Pnma SrNbO3(100) on F-43m CdTe(110) was studied in r2SCAN+rVV10 (remark: this method failed a lab check: work of separation), where its work of separation equals 0.881 J/m^2. The (101) surface of Nb5Al3 (I4/mcm) (11.3 Å film) was studied in r2SCAN+D3(BJ)-ATM, where its DOS near EF (about ±0.2 eV) equals 0.822 states/eV per atom. Within DFT-r2SCAN, AgMnOSe (P4/nmm) is found to have a Re(ε) at 633 nm of 3.4 and an imaginary dielectric function ε2(633 nm) of 0.33. Within PET-OMat-S+D3(BJ) (machine-learned potential), CdSb2S4 (C2/m) is found to have a G_VRH of 14.68 GPa, a modulus of elasticity (Hill average) of 37.59 GPa, a maximum zone-centre vibrational frequency of the computational cell of 312.1 cm⁻¹ and a Poisson's ratio from the Hill-averaged bulk and shear moduli of 0.280. Within DFT-r2SCAN, SrYSnSb3 (P-3m1) is found to have a magnetization M of 0.0 μB per atom. C(Si) in beta-silicon nitride was studied in DFT-HSE06 (remark: C_Si(-4) can rearrange into a lower defect; some electrons of C_Si(-4) may be the host's own; C_Si(-4) may not be converged), where its metastable transition level ε(-3/-4) measured from the VBM equals 5.39 eV and its metastable transition level ε(-3/-4) measured down from the CBM equals 0.39 eV. PbCrO4 (P21/c) (on the r2SCAN structure) was studied in r2SCAN0, where its theoretical direct band gap equals 3.83 eV. Experiment gives PbCrO4 (P21/c) a band gap of 2.3 eV. Within DFT-r2SCAN, YSc2Ag6 (C2/m) is found to have a ρλ product along the least favorable axis of 23.6 ×10⁻¹⁶ Ω m². Within DFT-r2SCAN, MnPt12Sb3 (P4/mmm) is found to have an electronic density of states N(EF) with SO coupling of 0.31 per eV per atom. Vac(P) in Cu2P7 (C2/m) (site 8j at 0.02 0.25 0.58) was studied in r2SCAN with HSE06 band edges (remark: further charges may be stable), where its unpaired electron count at charge 0 equals 1 and its unpaired electron count at charge -1 equals 0.00. NbMnAl2 (P4/mmm) was studied in DFT-r2SCAN, where its magnetization M equals 0.8 μB per atom. Within DFT-r2SCAN, Li4CuPu3Se8 (C2/m) is found to have an average volume per atom of 23 Å³/atom. Within r2SCAN+U, K3Fe5F15 (Pbam) is found to have an average volume per atom of 14 Å³/atom. Experimentally, K3Fe5F15 (Pba2) has a volume of 13.96 Å³/atom (diffraction). LiMgPt2 (Fm-3m) (element: Mg) was studied in DFT-r2SCAN, where its average Mg 2p3/2 screening shift equals 0.47 eV. KYP2O7 (potassium yttrium pyrophosphate) (Cmcm) was studied in DFT-HSE06, where its theoretical direct band gap equals 7.11 eV and its theoretical band gap in the presence of spin-orbit coupling equals 7.11 eV. Within DFT-r2SCAN, V4Si2N (Pbam) is found to have a V 3d partial density of states at the Fermi level per eV per V atom of 0.91, a Si 3p partial density of states at the Fermi level per eV per Si atom of 0.11 and a N 2p partial density of states at the Fermi level per eV per N atom of 0.046.